crystal  symmetry  case  measured  theory  remark  result
V₃Fe  Pm3̄n, no. 223  -  -  DFT-r2SCAN  -  cell volume per atom 12.3 Å^3/atom
B1 PbS  -  on the r2SCAN+rVV10 structure  band gap 0.41 eV (bulk)  r²SCAN0  -  calculated E_gap 1.52 eV
C₁₂H₁₄N₂NiO₈  P1̄, no. 2  -  -  r²SCAN+rVV10  -  local magnetic moment on Ni 1.67 Bohr magnetons
Cu2BeGeS4  I-42m  -  -  the study of doping limits (r²SCAN, against HSE06's band edges)  -  n-type dopability limit below the conduction-band minimum (CBM) 0.838 eV; p-type doping limit above the VBM 0.06 eV
CoSnF₆  R3̄, no. 148  at 600 K  -  r²SCAN+U  -  κL,a 2.4 W m⁻¹ K⁻¹; LTC along the b-axis 2.4 W m⁻¹ K⁻¹; lattice thermal conductivity along the c axis 3.2 W m⁻¹ K⁻¹
Ti₄Ir₃Zn  Fmmm, no. 69  -  -  DFT-r2SCAN  -  reflectivity (450 nm) 47 %; reflectivity (550 nm) 53 %; reflectivity (633 nm) 56 %; reflectivity (650 nm) 56 %
Sr₃Pt₂Sb₄  C2/m, no. 12  -  -  r²SCAN+rVV10  -  real permittivity ε′ at 633 nm 2.5; dielectric loss factor ε″ at 633 nm wavelength 11
parakeldyshite (Na₂ZrSi₂O₇)  -  holes  -  r²SCAN with spin–orbit coupling  -  absolute Seebeck coefficient S(T = 600 K) at doping level N = 1e+18 cm⁻³ 748 uV/K; absolute Seebeck coefficient S(T = 600 K) at doping level N = 1e+19 cm⁻³ 550 uV/K; absolute Seebeck coefficient S(T = 600 K) at doping level N = 1e+20 cm⁻³ 352 uV/K; absolute Seebeck coefficient S(T = 600 K) at doping level N = 1e+21 cm⁻³ 158 uV/K
Sc₂CuAl₃  P6₃/mmc, no. 194  -  -  DFT-r2SCAN  -  stiffness coefficient c11 206 GPa; stiffness coefficient c12 53.5 GPa; stiffness coefficient c13 42.2 GPa; stiffness coefficient c33 214 GPa; stiffness coefficient c44 69.1 GPa
C₂₀H₂₀N₂O₈  P1̄, no. 2  -  -  r²SCAN+rVV10  -  energy above the convex hull 203 meV/atom; E_coh 5.02 eV atom⁻¹; calculated density 1.52 g/cm^3
K₂TeO₄  I4/mmm, no. 139  -  K2TeO4 (Pnma): volume 18.52 Å³/atom (diffraction)  mBEEF  -  cell volume per atom 15.1 Å^3/atom
TiTaSnC  P6̄m2, no. 187  -  -  DFT-r2SCAN  -  principal EFG component Vzz at the Ti site 1.60 ×10²¹ V/m²; EFG asymmetry (Ti) 0.00; magnitude of the Ti quadrupole coupling constant 9.57 MHz; position of the highest-frequency peak in the titanium NQR spectrum 2.05 MHz; principal EFG component Vzz at the Ta site 8.92 ×10²¹ V/m²; EFG asymmetry (Ta) 0.00
KGdBeF₆  P2₁/m, no. 11  -  -  r²SCAN shifted to the HSE06 gap  -  long-wavelength refractive index 1.43; ε∞ 2.06; index of refraction at 589 nm 1.44; double refraction at long wavelengths 0.012; birefringence value (Δn) at λ = 589 nm 0.013; Abbe number 130
NaAlI4  Pnma  -  -  r²SCAN+rVV10  -  energy above the convex hull 0.0 meV/atom; E_coh 2.79 eV atom⁻¹; calculated density 3.90 g/cm^3; formation energy with SOC -0.993 eV atom⁻¹
kermesite (Sb2OS2)  P-1  -  -  r²SCAN with spin–orbit coupling  -  Seebeck coefficient along the maximum-conductivity direction at zero doping and T = 900 K -761 uV/K; Seebeck coefficient S of the undoped material at 900 K along the axis of second-highest conductivity 210 uV/K; thermopower S at 900 K (undoped, direction of third-highest electrical conductivity) 763 uV/K
columbite-type MgNb₂O₆  -  oxygen vacancy defect, site 8d at 0.08 0.12 0.59  -  DD-RSH-CAM  further charges may be stable  zero-phonon line for hole capture in charge state +1 4.22 eV; lattice relaxation energy for hole capture by the +1 charge state 1.28 eV; ⟨ħω⟩ (h⁺ capture, initial q = +1) 81 meV; HR factor S, lower limit (h⁺ capture, charge state +1) 15.8; ΔEb (classical, nonradiative hole capture, q = +1) 1.69 eV; Eem (radiative h⁺ capture, initial charge +1) 2.94 eV
TiCrB  C2/m, no. 12  -  -  DFT-r2SCAN  -  resistivity–mean free path product along the worst axis 14.4 ×10⁻¹⁶ Ω m²
BaLa2MnSe5  I4/mcm  at 600 K  -  r²SCAN+rVV10  -  lattice component of thermal conductivity (κl) 0.55 W m⁻¹ K⁻¹; monoisotopic lattice thermal conductivity 0.55 W m⁻¹ K⁻¹; lattice thermal conductivity κL for 100 nm grains 0.51 W m⁻¹ K⁻¹; lattice thermal diffusivity αL 0.37 mm²/s; volumetric heat capacity at constant volume 1.50 MJ/(m³ K); heat-capacity-weighted anharmonic linewidth (% of frequency) 7.7
C₁₅H₁₅BF₄N₂  P2₁, no. 4  -  -  r²SCAN+rVV10  -  energy offset between the first and second valence bands 0.00 eV
K₃Nb₃O₆(BO₃)₂  P31m, no. 157  -  -  DFT-r2SCAN  -  powder SHG coefficient 8.87 pm/V; d_max for E(2ω) ∥ E(ω) 16.8 pm/V; Miller's delta 0.305 pm/V
RuAs₂(010) covered by CaS(100), coincidence cell 2  -  -  -  r²SCAN+rVV10  -  interfacial work of separation 0.410 J m-2; shortest film–substrate distance 2.42 Å; interface dipole -1.44 eV
NiPt  P2/m, no. 10  +3% uniaxial strain along [001], other dimensions held  unstrained Ni0.5Pt0.5 (alloy, Fm-3m): ordered moment 0.28 μB (for Ni, magnetic diffuse neutron scattering)  DFT-PBEsol  -  electronic DOS in a window of about ±0.4 eV centered on the Fermi energy 1.506 states/eV per atom; spin polarisation near the Fermi level -43.43 %; largest local magnetic moment (spin contribution) 0.773 Bohr magnetons; E_strained − E_unstrained 13.03 meV/atom; uniaxial stress σ (positive in tension) 10.26 GPa
Ce₂AcNpO₈  Pmmm, no. 47  -  -  r²SCAN shifted to the HSE06 gap  -  optical absorption edge at 1 μm⁻¹ (direct transitions only) 2.92 eV; calculated absorption onset relative to the band gap 0.09 eV; optical absorption edge at 10 μm⁻¹ (direct transitions only) 3.12 eV; linear absorption coefficient (direct transitions, 589 nm) 0.00 per μm; ideal solar cell efficiency for a 0.5 μm thick absorber with direct absorption only 5.3 %
MnScAlS₂Se₂  P1, no. 1  -  -  DFT-PBEsol  doubtful  hole effective mass (harmonic mean over directions) 1.940 m_e